Formula, Symmetry, experimental value, Theory, Result
I₆RbTl, "Pmn2₁, orthorhombic", -, HSE06, computed least direct gap 2.40 eV; computed band gap with spin-orbit coupling 2.13 eV
CuF₃, "R3̄c, rhombohedral", -, HSE06, computed least direct gap 3.82 eV; density 4.38 g/cm³
ordered In₀.₅Al₀.₅S, "C2/c, monoclinic", -, HSE06, computed least direct gap 1.36 eV
BaP₃, "C2/m, monoclinic", -, r2SCAN, computed least direct gap 0.95 eV
GaNbO₆Sr₂, "R3̄, rhombohedral", "GaNbO6Sr2 (I4/m): band gap = 3.8 eV (powder, diffuse reflectance)", HSE06, computed least direct gap 5.00 eV
AgS₂Y, "I4₁md, tetragonal", -, HSE06, computed least direct gap 3.10 eV; density 4.90 g/cm³; energy above competing phases 21 meV/atom
Ba3As2, Cmcm, -, HSE06, computed least direct gap 0.07 eV
BaSe₃, "P4̄2₁m, tetragonal", "smallest direct gap = 1.7 eV (powder, optical absorption edge), density = 5.52 g/cm³ (BaS3 type, X-ray powder diffraction)", HSE06, computed least direct gap 1.99 eV; density 5.40 g/cm³; energy above competing phases 0 meV/atom